PtNiSi4 in R-3m by OFR2 -> volume 14.6 A^3/atom
CCl2F3I in Cmce by rVV10 -> volume 20.8 A^3/atom
Ca2CuO3 in Immm, at 5 GPa by HSE06 hybrid DFT -> volume 12.0 A^3/atom; vs measured: Ca2CuO3 (Immm) at ambient pressure: volume = 12.56 Å³/atom (diffraction)
Fe6Pd12Au in R-3 by r2SCAN meta-GGA -> volume 14.4 A^3/atom